Compound; Space group; Case; Theory; Remark; Result; lab value
C6H13HgNO2Se; P21; -; r2SCAN+rVV10; -; "nearest-neighbour bond length d(N–H) 1.03 Å; nearest-neighbour bond length d(H–C) 1.09 Å; nearest-neighbour bond length d(C–O) 1.26 Å; nearest-neighbour bond length d(C–Se) 1.95 Å; nearest-neighbour bond length d(Hg–C) 2.07 Å"; -
Li4CuAl3O8; R-3m, #166; -; r2SCAN meta-GGA; -; "V_zz(Cu) -0.192 ×10²¹ V/m²; quadrupole asymmetry parameter for copper 0.22; absolute value of eQV_zz/h at the copper nucleus 1.02 MHz; highest nuclear quadrupole resonance frequency of copper 0.514 MHz; V_zz(Al) 0.61 ×10²¹ V/m²; quadrupole asymmetry parameter for aluminum 0.33"; -
LaNiCuZn; R3m, #160; -; r2SCAN meta-GGA; -; ΔE_f -0.3 eV/atom; -
W2Al5; P4/mbm, #127; -; PET-OMat-S (machine-learned potential); -; atomic volume 16 Å³ per atom; -
Ga6B; P6_3/mcm, #193; -; r2SCAN meta-GGA; -; "mass density 5.78 g/cm3; energy relative to the most stable decomposition products 284 meV per atom; E_coh 3.03 eV/atom; Fermi-level density of states 0.25 per eV per atom"; -
La5Y; P4/mmm; -; r2SCAN meta-GGA; -; atomic volume 38 Å³ per atom; -
Mg5ZnO6; P-6m2, #187; under biaxial strain of -1% in the (11-20) plane; DFT (PBEsol); without LO-TO splitting; highest phonon wavenumber at q = 0 (without LO–TO splitting) 636 cm-1; -
La2MgAg3Al4; P-4m2; -; r2SCAN meta-GGA; -; "modulus of elasticity in shear 35.8 GPa; tensile modulus 92.6 GPa; negative ratio of transverse to axial strain 0.29; mass density 5.56 g/cm3; bulk modulus (K) 74.6 GPa; A_U 0.49"; -
Fe7Al8; Cmmm, #65; -; r2SCAN meta-GGA; -; "mass density 5.12 g/cm3; energy relative to the most stable decomposition products 59 meV per atom; E_coh 4.28 eV/atom; Fermi-level density of states 0.54 per eV per atom"; -
Y2MnGa8; P4/mmm, #123; -; r2SCAN meta-GGA; -; magnetic moment 0.0 μB per atom; -
ThSiO4 (thorium orthosilicate); P2_1/c, #14; -; r2SCAN meta-GGA; -; "energy above the convex hull 13 meV per atom; E_coh 7.28 eV/atom; mass density 7.21 g/cm3; formation energy with SOC -3.614 eV/atom"; density 7.1 g/cm³ (huttonite (monazite group), natural mineral), formation enthalpy -2111 kJ/mol (by oxide melt solution calorimetry)
Ag3P11; Cm, #8; missing P atom, 4b site (0.33, 0.28, 0.27), under growth conditions most favorable to the defect; r2SCAN with HSE06 band edges; further charges may be stable; E_form (E_F at midgap) 1.43 eV; -